Pd3Ni7 (C2/m) was studied in PBEsol+DMFT, where its linear specific heat coefficient γ equals 230.0 mJ/(mol K²).

Within PBEsol+DMFT, orthorhombic intermetallic Ru4Co2PdNi (Amm2, orthorhombic) is found to have a linear specific heat coefficient γ of 64.280 mJ/(mol K²).

RuB (P-6m2) (+1.2% biaxial strain in the (11-20) plane) was studied in PBEsol+DMFT, where its linear specific heat coefficient γ equals 1.396 mJ/(mol K²).

Within PBEsol+DMFT, NiAuSnSb (P3m1) is found to have a linear specific heat coefficient γ of 4.300 mJ/(mol K²).

Within PBEsol+DMFT, TaRh (P4/nmm) is found to have a linear specific heat coefficient γ of 4.246 mJ/(mol K²).

tetragonal intermetallic ZrTa2Fe3 (P4/mmm, tetragonal) (-1.2% (001) biaxial strain) was studied in PBEsol+DMFT, where its linear specific heat coefficient γ equals 37.260 mJ/(mol K²).

Within PBEsol+DMFT, a (110)-oriented cubic intermetallic MgZrPd2 surface (Fm-3m, cubic) (film 4.6 angstroms in thickness) is found to have a linear specific heat coefficient γ of 6.028 mJ/(mol K²).

tetragonal intermetallic TiZrBi (P4/nmm, tetragonal) was studied in PBEsol+DMFT, where its linear specific heat coefficient γ equals 17.460 mJ/(mol K²).

The (001) surface of Ti4CSb2 (I4/mmm) (14.0 Å film) was studied in PBEsol+DMFT, where its linear specific heat coefficient γ equals 21.413 mJ/(mol K²).

The (100) surface of SrRuPF (P4/nmm) (8.0 Å film) was studied in PBEsol+DMFT, where its linear specific heat coefficient γ equals 5.004 mJ/(mol K²).

Within PBEsol+DMFT, tetragonal intermetallic Ta2Mo5 (I4/mmm, tetragonal) is found to have a linear specific heat coefficient γ of 9.800 mJ/(mol K²).

tetragonal intermetallic MgMoIr2 (P4/mmm, tetragonal) was studied in PBEsol+DMFT, where its linear specific heat coefficient γ equals 5.444 mJ/(mol K²).

Within PBEsol+DMFT, trigonal intermetallic CoCu2Al3 (P3m1, trigonal) is found to have a linear specific heat coefficient γ of 10.440 mJ/(mol K²).

Within PBEsol+DMFT, tetragonal PdO (P4_2/mmc, tetragonal) (uniaxial strain ε = +2% along [001]) is found to have a linear specific heat coefficient γ of 1.502 mJ/(mol K²).

Within PBEsol+DMFT, orthorhombic intermetallic Sc2Ni2Zn (Immm, orthorhombic) is found to have a linear specific heat coefficient γ of 8.095 mJ/(mol K²).

Within PBEsol+DMFT, rhombohedral intermetallic Fe5W3 (R32, rhombohedral) is found to have a linear specific heat coefficient γ of 76.200 mJ/(mol K²).

Within PBEsol+DMFT, Hf2Ir2CoNiAlGa (I212121) is found to have a linear specific heat coefficient γ of 24.728 mJ/(mol K²).

Within PBEsol+DMFT, the (100) surface of SmTiGe (I4/mmm) (6.0 Å film) is found to have a linear specific heat coefficient γ of 17.202 mJ/(mol K²).

tetragonal yttrium iron germanide YFe2Ge2 (I4/mmm, tetragonal) was studied in PBEsol+DMFT, where its linear specific heat coefficient γ equals 55.95 mJ/(mol K²). When it is measured, the Sommerfeld coefficient is 100 mJ/(mol K²) (roughly).

tetragonal intermetallic Pd3NiAu2 (P4/mmm, tetragonal) was studied in PBEsol+DMFT, where its linear specific heat coefficient γ equals 26.904 mJ/(mol K²).

Within PBEsol+DMFT, orthorhombic niobium nitride Nb4N3 (Fmmm, orthorhombic) is found to have a linear specific heat coefficient γ of 7.959 mJ/(mol K²).

Within PBEsol+DMFT, hexagonal intermetallic TaWCo4 (P6_3mc, hexagonal) is found to have a linear specific heat coefficient γ of 27.726 mJ/(mol K²).

Within PBEsol+DMFT, orthorhombic intermetallic Ti5Co6Cu (Immm, orthorhombic) is found to have a linear specific heat coefficient γ of 35.52 mJ/(mol K²).

MoRu2Co (P-6m2) was studied in PBEsol+DMFT, where its linear specific heat coefficient γ equals 25.656 mJ/(mol K²).